Computed values

## C2/c clinoferrosilite (FeSiO<sub>3</sub>)
r²SCAN+U results
elastic shear modulus: 40 GPa
Young's modulus: 104 GPa
experiment: FeSiO3 (Pbca): shear modulus = 52 GPa (295 K, Voigt-Reuss-Hill average of measured elastic constants)

## Ni-Cu-Zn compound NiCu<sub>5</sub>Zn [Cm]
r2SCAN meta-GGA results
elastic shear modulus: 57.7 GPa
Young's modulus: 155 GPa
negative ratio of transverse to axial strain: 0.34
density: 9.11 g/cc
modulus of hydrostatic compression: 164 GPa
Ranganathan–Ostoja-Starzewski anisotropy index: 1.9

## Ag3Bi7S12 [C2/m]
r2SCAN meta-GGA results
elastic shear modulus: 16.2 GPa
Young's modulus: 43.1 GPa
negative ratio of transverse to axial strain: 0.33
density: 6.67 g/cc
modulus of hydrostatic compression: 39.7 GPa
Ranganathan–Ostoja-Starzewski anisotropy index: 1.8

## Zr<sub>4</sub>BN<sub>2</sub> [Cmcm]
r2SCAN meta-GGA results
elastic shear modulus: 118 GPa
Young's modulus: 296 GPa
negative ratio of transverse to axial strain: 0.25
density: 6.72 g/cc
modulus of hydrostatic compression: 199 GPa
Ranganathan–Ostoja-Starzewski anisotropy index: 0.07

## Sr<sub>4</sub>SiAs<sub>4</sub> [P-43n]
r²SCAN+rVV10 results
elastic shear modulus: 31.0 GPa
Young's modulus: 76.8 GPa
negative ratio of transverse to axial strain: 0.24
density: 4.39 g/cc
modulus of hydrostatic compression: 48.9 GPa
Ranganathan–Ostoja-Starzewski anisotropy index: 0.15

## Ba<sub>5</sub>BiSbO<sub>2</sub> [P4/mmm]
r²SCAN+rVV10 results
elastic shear modulus: 16.4 GPa
Young's modulus: 43.4 GPa
negative ratio of transverse to axial strain: 0.32
density: 5.77 g/cc
modulus of hydrostatic compression: 41.1 GPa
Ranganathan–Ostoja-Starzewski anisotropy index: 2.3

## Zr<sub>4</sub>SiC<sub>2</sub>As [P-6m2]
r2SCAN meta-GGA results
elastic shear modulus: 99.7 GPa
Young's modulus: 248 GPa
negative ratio of transverse to axial strain: 0.24
density: 6.24 g/cc
modulus of hydrostatic compression: 162 GPa
Ranganathan–Ostoja-Starzewski anisotropy index: 0.22

## C15 ZrCo2 [Fd-3m]
r2SCAN meta-GGA results
elastic shear modulus: 76.0 GPa
Young's modulus: 198 GPa
negative ratio of transverse to axial strain: 0.30
density: 8.29 g/cc
modulus of hydrostatic compression: 165 GPa
Ranganathan–Ostoja-Starzewski anisotropy index: 0.16
experiment: density = 8.46 g/cm³, bulk modulus = 153 GPa

## Y5Ge2Bi [I4/mcm]
r2SCAN meta-GGA results
elastic shear modulus: 37.8 GPa
Young's modulus: 94.6 GPa
negative ratio of transverse to axial strain: 0.25
density: 6.20 g/cc
modulus of hydrostatic compression: 63.6 GPa
Ranganathan–Ostoja-Starzewski anisotropy index: 0.15

## LaRh5Si2 [Immm]
r2SCAN meta-GGA results
elastic shear modulus: 66.7 GPa
Young's modulus: 178 GPa
negative ratio of transverse to axial strain: 0.33
density: 9.17 g/cc
modulus of hydrostatic compression: 178 GPa
Ranganathan–Ostoja-Starzewski anisotropy index: 0.59

## lithium beryllium phosphide LiBe<sub>4</sub>P<sub>3</sub> [Cm]
r2SCAN meta-GGA results
elastic shear modulus: 48 GPa
Young's modulus: 121 GPa

## LiCuMnGeO<sub>4</sub> [I-4]
r²SCAN+U results
elastic shear modulus: 31 GPa
Young's modulus: 84 GPa

## Sc<sub>4</sub>CN [P2/m]
r2SCAN meta-GGA results
elastic shear modulus: 45.6 GPa
Young's modulus: 118 GPa
negative ratio of transverse to axial strain: 0.29
density: 3.36 g/cc
modulus of hydrostatic compression: 92.5 GPa
Ranganathan–Ostoja-Starzewski anisotropy index: 4.5

## calcium lanthanum nitride CaLaN<sub>4</sub> [C2]
r2SCAN meta-GGA results
elastic shear modulus: 35 GPa
Young's modulus: 93 GPa

## Ag-Sn compound Ag<sub>3</sub>Sn [Imm2]
r2SCAN meta-GGA results
elastic shear modulus: 23.0 GPa
Young's modulus: 63.4 GPa
negative ratio of transverse to axial strain: 0.38
density: 9.66 g/cc
modulus of hydrostatic compression: 84.9 GPa
Ranganathan–Ostoja-Starzewski anisotropy index: 0.36
experiment: Ag3Sn (Pmmn): Young's modulus = 78.9 GPa (nanoindentation), density = 9.83 g/cm³ (aged filings)

## ordered LaMg<sub>0.5</sub>Zn<sub>1.5</sub>Ga<sub>2</sub> [P-4m2]
r2SCAN meta-GGA results
elastic shear modulus: 43.8 GPa
Young's modulus: 109 GPa
negative ratio of transverse to axial strain: 0.25
density: 6.37 g/cc
modulus of hydrostatic compression: 72.0 GPa
Ranganathan–Ostoja-Starzewski anisotropy index: 0.49

## zirconium silicide Zr<sub>3</sub>Si [P4<sub>2</sub>/n]
r2SCAN meta-GGA results
elastic shear modulus: 58.7 GPa
Young's modulus: 151 GPa
negative ratio of transverse to axial strain: 0.28
density: 6.06 g/cc
modulus of hydrostatic compression: 117 GPa
Ranganathan–Ostoja-Starzewski anisotropy index: 0.08

## palladium chromium sulfide PdCr<sub>6</sub>S<sub>8</sub> [R-3]
r2SCAN meta-GGA results
elastic shear modulus: 28.3 GPa
Young's modulus: 72.0 GPa
negative ratio of transverse to axial strain: 0.27
density: 4.17 g/cc
modulus of hydrostatic compression: 49.2 GPa
Ranganathan–Ostoja-Starzewski anisotropy index: 2.1

## Ca3YCo8P8 [P4/mmm]
r2SCAN meta-GGA results
elastic shear modulus: 94.8 GPa
Young's modulus: 222 GPa
negative ratio of transverse to axial strain: 0.17
density: 5.53 g/cc
modulus of hydrostatic compression: 109 GPa
Ranganathan–Ostoja-Starzewski anisotropy index: 0.44

## Sc-Ru-Sn compound Sc<sub>8</sub>RuSn<sub>2</sub> [Immm]
r2SCAN meta-GGA results
elastic shear modulus: 41.2 GPa
Young's modulus: 104 GPa
negative ratio of transverse to axial strain: 0.27
density: 4.73 g/cc
modulus of hydrostatic compression: 74.0 GPa
Ranganathan–Ostoja-Starzewski anisotropy index: 0.08

## Mn-Ga-Al compound MnGa<sub>2</sub>Al<sub>6</sub> [P-62m]
r2SCAN meta-GGA results
elastic shear modulus: 33.7 GPa
Young's modulus: 89.5 GPa
negative ratio of transverse to axial strain: 0.33
density: 4.21 g/cc
modulus of hydrostatic compression: 85.9 GPa
Ranganathan–Ostoja-Starzewski anisotropy index: 0.08

## Y-Cu-Ag compound YCu<sub>9</sub>Ag<sub>2</sub> [R-3m]
r2SCAN meta-GGA results
elastic shear modulus: 46.2 GPa
Young's modulus: 124 GPa
negative ratio of transverse to axial strain: 0.34
density: 8.70 g/cc
modulus of hydrostatic compression: 127 GPa
Ranganathan–Ostoja-Starzewski anisotropy index: 0.08

## Sr-Cu-Ag compound Sr<sub>4</sub>Cu<sub>3</sub>Ag [Pmm2]
r2SCAN meta-GGA results
elastic shear modulus: 15.4 GPa
Young's modulus: 39.4 GPa
negative ratio of transverse to axial strain: 0.28
density: 4.63 g/cc
modulus of hydrostatic compression: 28.7 GPa
Ranganathan–Ostoja-Starzewski anisotropy index: 0.50

## Nb-Rh-Pt compound Nb<sub>4</sub>RhPt<sub>3</sub> [P4/mmm]
r2SCAN meta-GGA results
elastic shear modulus: 111 GPa
Young's modulus: 289 GPa
negative ratio of transverse to axial strain: 0.30
density: 13.7 g/cc
modulus of hydrostatic compression: 245 GPa
Ranganathan–Ostoja-Starzewski anisotropy index: 1.4

## zirconium ruthenium silicide Zr<sub>2</sub>Ru<sub>5</sub>Si<sub>3</sub> [Cmc2<sub>1</sub>]
r2SCAN meta-GGA results
elastic shear modulus: 80.8 GPa
negative ratio of transverse to axial strain: 0.34
density: 8.65 g/cc
modulus of hydrostatic compression: 225 GPa
bulk/shear modulus ratio: 2.80

## BaFe<sub>2</sub>(PO<sub>4</sub>)<sub>2</sub> [P1]
r²SCAN+U results
elastic shear modulus: 41.9 GPa
Young's modulus: 106 GPa
negative ratio of transverse to axial strain: 0.27
density: 4.51 g/cc
modulus of hydrostatic compression: 65.7 GPa
Ranganathan–Ostoja-Starzewski anisotropy index: 0.93

## Ca-Pt-Ag compound Ca<sub>2</sub>Pt<sub>2</sub>Ag [Immm]
r2SCAN meta-GGA results
elastic shear modulus: 30 GPa
Young's modulus: 81 GPa

## Zr<sub>7</sub>O<sub>11</sub>N<sub>2</sub> [P1]
r2SCAN meta-GGA results
elastic shear modulus: 94.7 GPa
Young's modulus: 246 GPa
negative ratio of transverse to axial strain: 0.30
density: 5.96 g/cc
modulus of hydrostatic compression: 205 GPa
Ranganathan–Ostoja-Starzewski anisotropy index: 0.82

## Sr<sub>2</sub>AgCd<sub>2</sub>V<sub>3</sub>O<sub>12</sub> [I4<sub>1</sub>/acd]
r2SCAN meta-GGA results
elastic shear modulus: 35 GPa
Young's modulus: 93 GPa

## delafossite CuAlO<sub>2</sub> [R-3m]
r²SCAN+U results
elastic shear modulus: 83 GPa
Young's modulus: 217 GPa

## Ba3Sc2Te2O12 [P-4m2]
r2SCAN meta-GGA results
elastic shear modulus: 90 GPa
Young's modulus: 224 GPa

## Sc<sub>6</sub>Si<sub>2</sub>AsSe<sub>3</sub> [C2/m]
r2SCAN meta-GGA results
elastic shear modulus: 55.7 GPa
Young's modulus: 137 GPa
negative ratio of transverse to axial strain: 0.23
density: 4.28 g/cc
modulus of hydrostatic compression: 83.4 GPa
Ranganathan–Ostoja-Starzewski anisotropy index: 0.35